Simulation summary

When orthorhombic Ta₃TiC₄ [No. 65] is calculated with DFT-r2SCAN, the density of states within about 0.2 eV of the Fermi level is 0.290 states/eV per atom. We ran LDA against the same structure on tetragonal Lu₂Ge₂O₇ (compare: structure) and found that its energy in LDA above the lower structure in its try's report is 66 meV per atom. We ran DFT-PBEsol on tetragonal ZrSiTe [No. 129] (wavelength: 633, thickness: 10) and found that its least plasma energy over polarisations is 1.23 eV, its ratio of the second-greatest to the greatest of the three principal plasma energies is 1, its reflectance at 633 nm is 45 %, its plasmonic quality −ε1/ε2 at 633 nm is 0.00, its lightness L* is 74 and its redness a* is -1. We ran DFT-r2SCAN on orthorhombic CaMnO₃ [No. 62] and found that its magnetic moment is 0.00 μB/atom. In the lab, BN (hexagonal (layered), P63/mmc) shows a smallest direct gap of 6.42 eV (film, 300 K, photocurrent excitation spectroscopy). We ran DFT-HSE06 on a sheet of hexagonal BN [No. 187] (4 layers) and found that its theoretical smallest direct gap is 5.809 eV. We ran DFT-r2SCAN on Ce2CrReN6 [I4mm] and found that its largest atomic moment is 1.44 μB, its magnetisation is 0.00 T, its size of the spin polarisation at Fermi level is 0.0 % and its lead of parallel spins over the best other order is -67 meV per magnetic atom. When Ba3Sn2O7 [I4/mmm] is calculated with a calculation of effective masses (r²SCAN on HSE06's structure, without spin-orbit coupling), the distance from the holes' edge to the other spin's is 0.00 eV. As measured, In (I4/mmm) has a band gap of 0 eV (a metal, no gap). When rhombohedral In [No. 166] is calculated with DFT-r2SCAN, the theoretical band gap is 0.00 eV. When tetragonal LaRuSi₃ [No. 107] is calculated with rev-vdW-DF2, the density is 5.94 g/cm³, the energy above competing phases is -20 meV/atom and the states at Fermi level is 0.39 per eV per atom. We ran DFT-r2SCAN on rock-salt ScSb [Fm-3m] and found that its density of states within about 0.2 eV of the Fermi level is 0.145 states/eV per atom. We ran PBE+D3(BJ) on zinc-blende ZnO (+1% uniaxial strain along [001]) and found that its energy relative to the unstrained cell is 0.241 meV/atom and its uniaxial stress, positive in tension is 0.673 GPa. We ran DFT-PBEsol on L12 TaIr₃ (remark: without LO-TO splitting) and found that its highest zone-center phonon is 179 cm-1. When monoclinic CrH(NH₂)₂ [No. 15] is calculated with DFT-r2SCAN, the largest atomic moment is 2.11 μB, the magnetisation is 0.00 T and the lead of parallel spins over the best other order is -116 meV per magnetic atom. We ran DFT-r2SCAN on CaTlSn2 [P4/mmm] and found that its formation energy is -0.34 eV/atom. We ran DFT (LDA) on gamma-TiAl [P4/mmm] (at 20 GPa) and found that its volume is 13.4 Å³/atom. When Cs2SiF6 [P63mc] is calculated with G0W0 from r²SCAN, the theoretical excess of the least direct gap over the band gap by G0W0, before the exciton is 0.00 eV. We ran DFT-HSE06 on spinel GeSi₂N₄ and found that its magnetic moment is 0.00 μB/atom. When monoclinic NiRhO(AsO₄) [No. 15] is calculated with r²SCAN+U, the volume is 11.8 Å³/atom. We ran BEEF-vdW on hexagonal YbInGa [No. 186] and found that its volume is 24.6 Å³/atom. We ran isotropic Eliashberg theory in PBEsol on KSn2Sb2 [R-3m] and found that its superconducting temperature by isotropic Eliashberg theory is 2.5 K. When LiMgCd2 [I4/mmm] is calculated with DFT-r2SCAN, the density is 5.42 g/cm³, the energy above competing phases is 0 meV/atom, the cohesive energy is 1.54 eV/atom and the states at Fermi level is 0.30 per eV per atom. We ran DFT-r2SCAN on KAgO2 [Cmcm] and found that its density is 3.98 g/cm³ and its cohesive energy is 3.13 eV/atom. We ran WC on AlGa2 [Fm-3m] and found that its shear modulus (Hill average) is 3.01 GPa, its Young's modulus (Hill average) is 8.89 GPa, its elastic constant C11 is 63.22 GPa, its elastic constant C12 is 57.79 GPa, its elastic constant C44 is 3.23 GPa and its Poisson's ratio (Hill average) is 0.475. When MoSe₂ containing 10^20 Ta atoms/cm³, grown at 1050 °C and anion richness 0.3 (0 = anion-poor, 1 = anion-rich) is calculated with VASP (PBEsol), the log10 of the holes per cm³ is 20.00, the acceptor level is 0.0840 eV, the log10 of the solubility per cm³ is 21.15 and the supersaturation is -0.696 eV.